GeC7 in P-43m by GGA-PBE → ε(0) 7.2
PbZn4Te5 in P3m1 by r²SCAN → crystal density 6.09 g/cm3, E_compound − E_competing phases 29 meV per atom, energy of cohesion 2.53 eV atom⁻¹
Ta2TiNbB4 in P2/m by GGA-PBE → electronic DOS in a window of about ±0.4 eV centered on the Fermi energy 0.241 states/eV per atom
Hf2CN in P-3m1 by GGA-PBEsol → electronic DOS in a window of about ±0.2 eV centered on the Fermi energy 0.293 states/eV per atom, Fermi velocity averaged over the Fermi surface 5.446 10⁵ m/s, direction-averaged Drude plasma frequency 4.561 eV, Drude plasma frequency for light polarized in the basal plane 3.803 eV, c-axis unscreened plasma energy 5.786 eV, ρ_0λ averaged over transport directions 13.81 10⁻¹⁶ Ω m²
Li8BaPd in Fm-3m by r²SCAN → ω_max(Γ) without LO-TO splitting 430 cm⁻¹, frequency of the lowest-lying optical mode 14 cm⁻¹, in-phase vibration frequency of Ba and its periodic replicas 51 cm⁻¹
Ti2RhB2 in P4/mbm by r²SCAN → computed energy band gap 0.00 eV
AgZn2InTe4 in I-4 by r2SCAN+rVV10 → net spin moment 0.00 μB/atom
geikielite (magnesium metatitanate) in R-3, at p = 7.5 GPa by PET-OMAD-S (machine-learned potential) → V/N 9.8 Å^3/atom [experiment: MgTiO3 (R-3) at ambient pressure: volume 10.26 Å³/atom (diffraction)]
Si(BO3)Cl in P-3 by r2SCAN+rVV10 → exfoliation energy per unit area 11.4 meV/Å²
Cs4Al3F13 in P4/mmm by r²SCAN → V/N 15.9 Å^3/atom
Hg6In5 in P4/mmm by GGA-PBEsol → Allen–Dynes logarithmic average frequency 2.4 meV, London penetration depth λ_L in the clean limit 52 nm, coherence length ξ of the defect-free superconductor 67 nm, superconducting gap variation over the Fermi surface 14 %, λ⟨ω²⟩ 45 meV²
LiOH in I41/acd by HSE → computed energy band gap 6.60 eV
AgTi3 in I4/mmm, in the unit cell of AgAl3 by AM05 → computed energy band gap 0.00 eV
KLaO2 in R-3m by DFT-LDA → V/N 17.6 Å^3/atom [experiment: volume 18.49 Å³/atom (diffraction)]
ordered HfGe0.5Si0.5O4 in I-4 by r2SCAN+D3(BJ) → directionally averaged hole effective mass (harmonic mean) 1.479 m0
orthorhombic palladium diselenide(1 0 0), 15.8 Å thick film by GGA-PBE → electronic DOS in a window of about ±0.2 eV centered on the Fermi energy 0.573 states/eV per atom